First-principles data

Crystal & Space group & System & expt. & Functional & Remark & Result \\
\hline
YLaTe$_3$ & #62 & - & - & HSE06 & - & calculated smallest direct gap 0.69 eV; calculated E$_g$^SOC 0.40 eV; calculated direct band gap with SOC 0.40 eV \\
CuLi$_2$Sb & #216 & - & - & PBEsol & - & calculated smallest direct gap 1.01 eV \\
Ru$_3$Ba$_4$O$_{10}$ & #64 & - & - & HSE06 & - & calculated smallest direct gap 1.59 eV \\
Dy5V2O12 & P-1 & - & - & HSE06 & 4f levels left out & calculated smallest direct gap 1.77 eV \\
SrBaS$_2$ & #194 & - & - & HSE06 & - & calculated smallest direct gap 3.56 eV; calculated E$_g$^SOC 3.10 eV \\
Mo$_2$Ta$_2$O$_{11}$ & #166 & - & - & r2SCAN+rVV10 & - & calculated smallest direct gap 3.10 eV; calculated E$_g$^SOC 2.98 eV \\
lithium lead iodide & #11 & - & - & HSE06 & - & calculated smallest direct gap 3.43 eV; calculated E$_g$^SOC 2.53 eV; calculated direct band gap with SOC 2.56 eV \\
MgFeRhO4 & P4122 & - & - & HSE06 & - & calculated smallest direct gap 2.77 eV \\
Co$_2$LiRbBr$_8$ & #2 & - & - & HSE06 & - & calculated smallest direct gap 1.99 eV \\
Pt$_3$Cs$_2$Se$_4$ & #69 & - & - & HSE06 & - & calculated smallest direct gap 2.39 eV \\
C4H10Cl4O2W & Cc & - & - & HSE06 & - & calculated smallest direct gap 1.60 eV \\
Pb$_2$NbO$_8$Se$_2$Cl & #4 & single point on the r2SCAN geometry & - & PBE0 & - & calculated smallest direct gap 4.50 eV \\
MoMnF$_6$ & #148 & - & - & HSE06 & - & calculated smallest direct gap 2.36 eV \\
SnCaSe$_2$ & #166 & - & - & HSE06 & - & calculated smallest direct gap 1.44 eV \\
NH$_4$AgMoS$_4$ & #82 & - & - & HSE06 & - & calculated smallest direct gap 2.34 eV; calculated E$_g$^SOC 2.01 eV \\
MoKF$_4$ & #2 & - & - & HSE06 & - & calculated smallest direct gap 3.64 eV \\
BABF & #190 & - & optical gap 7.52 eV (UV absorption edge) & HSE06 & - & calculated smallest direct gap 8.40 eV; calculated E$_g$^SOC 8.30 eV \\
C15H13N3OS2 & P-1 & - & - & HSE06 & - & calculated smallest direct gap 4.12 eV; calculated E$_g$^SOC 4.07 eV \\
BiCa$_2$SbO$_6$ & #146 & - & - & HSE06 & - & calculated smallest direct gap 3.94 eV; calculated E$_g$^SOC 3.31 eV; calculated direct band gap with SOC 3.67 eV \\
Rb3Au3Bi2 & R-3m & - & - & HSE06 & - & calculated smallest direct gap 1.63 eV; calculated E$_g$^SOC 1.17 eV; calculated direct band gap with SOC 1.36 eV \\
CrGd$_6$Si$_2$S$_{14}$ & #1 & - & - & HSE06 & - & calculated smallest direct gap 1.69 eV \\
LiSr4BiTe3 & P4/nmm & - & - & HSE06 & - & calculated smallest direct gap 0.80 eV; calculated E$_g$^SOC 0.16 eV \\
AlZnSbTe & #160 & - & - & r2SCANh & - & calculated smallest direct gap 2.15 eV; calculated E$_g$^SOC 1.92 eV; theoretical density 4.91 g/cm3; energy relative to the most stable decomposition products 11 meV atom⁻¹ \\
Ag$_3$TlCs$_2$Cl$_6$ & #123 & - & - & HSE06 & - & calculated smallest direct gap 3.25 eV; calculated E$_g$^SOC 1.98 eV; calculated direct band gap with SOC 3.24 eV \\